Calculated properties

Crystal & Space group & System & Method & Average volume per atom [Å3/atom] & observed \\
\hline
fluorite-type LuH2 & Fm-3m & - & PBEsol & 10.2 & volume 10.62 Å³/atom (diffraction) \\
Pb$_{2}$HgBr$_{6}$ & P-31m & - & optB86b-vdW & 33.6 & - \\
caesium dicyanamide & Imm2 & - & r2SCAN+rVV10 & 22.5 & - \\
CsV3O6(TeO3)2 & P63 & - & r2SCAN & 14.5 & - \\
AgCuAl & P3m1 & - & PBEsol & 14.5 & - \\
rocksalt tantalum monocarbide & - & at p = 2.5 GPa & TPSS & 11.1 & TaC (Fm-3m) at ambient pressure: volume 11.04 Å³/atom (diffraction) \\
Ca$_{2}$NI & R-3m & - & PBE & 23.1 & - \\
Fe$_{5}$Co$_{4}$Ga & P6$_{3}$/mmc & - & r2SCAN & 12.1 & - \\
SbIO$_{6}$ & R3 & - & r2SCAN+rVV10 & 13.8 & - \\
CaBiI$_{3}$ & C2/m & - & r2SCAN+rVV10 & 41.4 & - \\
NbSCl3 & C2/c & - & PBE+D3 & 24.4 & - \\
Li$_{7}$Hg & Fm-3m & - & r2SCAN & 18.4 & - \\
RbSbCl$_{2}$F$_{2}$ & P2$_{1}$/m & - & r2SCAN & 25.6 & - \\
hcp yttrium & P6$_{3}$/mmc & - & PBEsol & 31.4 & volume 33.79 Å³/atom (diffraction) \\
BaMo$_{2}$N$_{4}$ & I-4 & - & r2SCAN & 19.9 & - \\
Li$_{2}$BeIrO$_{4}$ & P4/nmm & - & r2SCAN & 10.9 & - \\
Mg6Sb3As & Cm & - & LDA & 23.8 & - \\
rhombohedral germanium monotelluride & - & at p = 2 GPa & MACE-MPA-0 (machine-learned potential) & 26.6 & GeTe (Fm-3m) at ambient pressure: volume 27.16 Å³/atom (diffraction) \\
cubic argentous oxide & Pn-3m & - & PBE & 18.6 & volume 17.98 Å³/atom (diffraction) \\
KCr$_{2}$OF$_{5}$ & P4/mmm & - & PBE & 13.3 & - \\
3R-copper scandium oxide & - & - & BLYP & 13.5 & volume 12.75 Å³/atom (diffraction) \\
lead(II) hydride & P4$_{2}$/mnm & - & r2SCAN & 16.0 & - \\
Sr$_{4}$PtSe$_{3}$ & Pm-3m & - & r2SCAN+rVV10 & 29.9 & - \\
zinc telluride & F-43m & uniaxial [111] strain of +2% & vdW-DF-C09 & 29.3 & unstrained ZnTe (F-43m): volume 28.22 Å³/atom (diffraction) \\
NaNbSi2O7·3H2O & P1 & - & PBE0 & 9.8 & - \\
EuIn$_{2}$Si$_{2}$ & P4mm & uniaxial [001] strain of +2.4% & PBEsol & 27.7 & - \\
Ba4CaPtIn2 & Fmmm & - & r2SCAN & 40.1 & - \\
cubic aluminium arsenide & - & (110) biaxial strain, ε = -2.4% & r2SCAN & 22.1 & unstrained AlAs (F-43m): volume 22.67 Å³/atom (diffraction) \\
cupric chloride & Pnnm & - & r2SCAN+rVV10 & 21.0 & CuCl2 (C2/m): volume 21.92 Å³/atom (diffraction) \\
beta′-MgAg & - & - & PET-OMAD-S (machine-learned potential) & 17.7 & volume 16.85 Å³/atom (diffraction) \\
Al$_{3}$Cu & Pm-3m & - & PBEsol & 14.8 & - \\
LiNiBC & P4/nmm & - & LDA & 10.4 & - \\